Sr2Cu3Br2O4 (I4/mmm, Z = 2, diffraction) | measured | conventional cell volume 401 Å³
RePOCl8 (Pnma, Z = 4, diffraction) | measured | conventional cell volume 1130 Å³
Mg2Zn11 (cP39, Pm-3, 39 atoms per cell) | measured | conventional cell volume 627 Å³
CaC6O5N2H4 (P21/c, Z = 4, 298 K, diffraction) | measured | conventional cell volume 795 Å³
Cd3PCl3 (P-3m1, Z = 2, diffraction) | measured | conventional cell volume 360 Å³
B12C2Al (rhombohedral, R-3m, 45 atoms per cell, hexagonal axes) | measured | conventional cell volume 337 Å³
Rh3Se8 (R-3, hexagonal axes, 33 atoms per cell, diffraction) | measured | conventional cell volume 645 Å³
Sr3Ce(PO4)(CO3)3 (daqingshanite-(Ce), R3m, hexagonal axes, 63 atoms per cell, natural mineral) | measured | conventional cell volume 811 Å³